Calculated properties

We ran r2SCAN on cubic Li<sub>2</sub>InPb (space group Fm-3m) and found that its formation enthalpy is -0.32 eV/atom.

We ran PBEsol on tetragonal Al<sub>2</sub>PAs (space group P-4m2) (+3% biaxial strain in the (001) plane) and found that its elastic tensor component C<sub>33</sub> is 94.24 GPa, its elastic tensor component C<sub>44</sub> is 55.49 GPa, its strain energy per atom is 13.31 meV per atom, its mean in-plane normal stress in the tension-positive convention is 3.198 GPa, its ν (Hill average) is 0.252 and its longitudinal sound speed in the polycrystalline material is 6.487 km/s.

When hcp Tc is calculated with PBEsol, the basal-plane ρ<sub>e</sub>-ph at 300 K is 15.48 uOhm cm, the c-axis resistivity due to electron-phonon scattering at 300 K is 11.12 uOhm cm, the e-ph coupling constant is 0.886 and the electron mean free path (EMFP) at 300 K is 4.192 nm. Experimentally, it has a resistivity of 18.5 μΩ cm (hcp, 298 K) and an electron–phonon coupling constant of 0.78 (empirical, from tunnelling, Tc and specific heat).

We ran PBEsol on NbP (space group P-6m2) and found that its electron-phonon resistivity at 300 K is 24.8 uOhm cm. Measurements on NbP (non-centrosymmetric tetragonal, I41md) find a resistivity of 33 μΩ cm (single crystal, 300 K, electrical transport).